SevenNet-0 (machine-learned potential) gives cubic AlAs a V/N of 23.5 Å³/atom. In experiments on AlAs (F-43m), the volume is 22.67 Å³/atom (diffraction).
r2SCAN meta-GGA gives Cs₂LiInF₆ in No. 164 a V/N of 18.4 Å³/atom.
r2SCAN meta-GGA gives AlHS₂ in No. 31 a V/N of 17.4 Å³/atom.
r2SCAN+rVV10 gives PoSe₂ in No. 166 a V/N of 29.8 Å³/atom.
r2SCAN meta-GGA predicts that KCuF₄ in No. 11 has a V/N of 14.1 Å³/atom.
r2SCAN meta-GGA gives KSiP in P63mc a V/N of 23.9 Å³/atom.
DFT (PBEsol) predicts that δ′-NbN in P63/mmc (-1% biaxial strain in the (0001) plane) has a V/N of 10.3 Å³/atom. When unstrained NbN (P63/mmc) is measured, the volume is 10.55 Å³/atom (diffraction).
DFT (PBE) predicts that TlNi₂Se₃ in No. 166 has a V/N of 22.6 Å³/atom.
r2SCAN+U predicts that NiFe₄Ti₃O₁₂ in No. 2 has a V/N of 10.4 Å³/atom.
DFT (PBEsol) predicts that zircon-type LuVO₄ in No. 141 has a V/N of 12.7 Å³/atom. In the lab, LuVO4 (I41/amd) shows a volume of 12.80 Å³/atom (298 K, diffraction).
r2SCAN+rVV10 gives GeTe in Cmc21 a V/N of 26.8 Å³/atom. In experiments on GeTe (Fm-3m), the volume is 27.27 Å³/atom (diffraction).
r2SCAN meta-GGA gives TiMoSiC in P63mc a V/N of 12.7 Å³/atom.
r2SCAN meta-GGA gives VO2(ClO2) in C2 a V/N of 13.8 Å³/atom.
Stillinger-Weber (force field) predicts that Zn2STe in P3m1 has a V/N of 24.3 Å³/atom.
DFT-LDA gives TiVC₂ in No. 123 a V/N of 9.1 Å³/atom.
r2SCAN meta-GGA gives CuGaS₂ in No. 166 a V/N of 19.2 Å³/atom. When CuGaS2 (I-42d) is measured, the volume is 18.75 Å³/atom (diffraction).
r2SCAN+rVV10 gives LiInSi2Se6 in Fdd2 a V/N of 26.4 Å³/atom.
r2SCAN meta-GGA gives Ba₂Pt in No. 62 (NM calculation) a V/N of 41.0 Å³/atom.
r2SCAN+rVV10 predicts that MgZrI₄ in No. 156 has a V/N of 32.3 Å³/atom.
DFT (PBE) gives HfSiC2 in P-4m2 (+1% biaxial strain in the (001) plane) a V/N of 13.4 Å³/atom.
GFN1-xTB (tight binding) predicts that BN in No. 187 has a V/N of 6.1 Å³/atom. In the lab, BN (F-43m) shows a volume of 5.91 Å³/atom (diffraction).
r2SCAN meta-GGA predicts that Cs₂Cu₂TiSe₄ in No. 132 has a V/N of 27.6 Å³/atom. Measurements on Cs2Cu2TiSe4 (P42/mcm) find a volume of 27.08 Å³/atom (153 K, diffraction).
DFT (PBE) predicts that NiCuAl in P3m1 has a V/N of 12.5 Å³/atom.
optB86b-vdW gives InOCl in No. 59 a V/N of 19.7 Å³/atom.
DFT (PBEsol) gives CaCuP in No. 194 (remark: doubtful: the cell may not be fully relaxed) a V/N of 17.8 Å³/atom.
r2SCAN meta-GGA gives BaCoSe₂ in No. 129 a V/N of 25.5 Å³/atom.
DFT (PBE) predicts that Nb₂GaC MAX phase in No. 194 has a V/N of 14.7 Å³/atom.
r2SCAN meta-GGA gives GdPt2Pb in P63/mmc a V/N of 21.4 Å³/atom.
r2SCAN meta-GGA predicts that RbKSr₆ in No. 187 has a V/N of 61.9 Å³/atom.
DFT (PBEsol) gives Ta2MoH2 in C2 a V/N of 11.2 Å³/atom.
optB86b-vdW predicts that Ge₂Sb₂Se₅ in No. 164 has a V/N of 25.3 Å³/atom.
r2SCAN+U gives trirutile-type LiMgFeF₆ in No. 102 a V/N of 10.8 Å³/atom.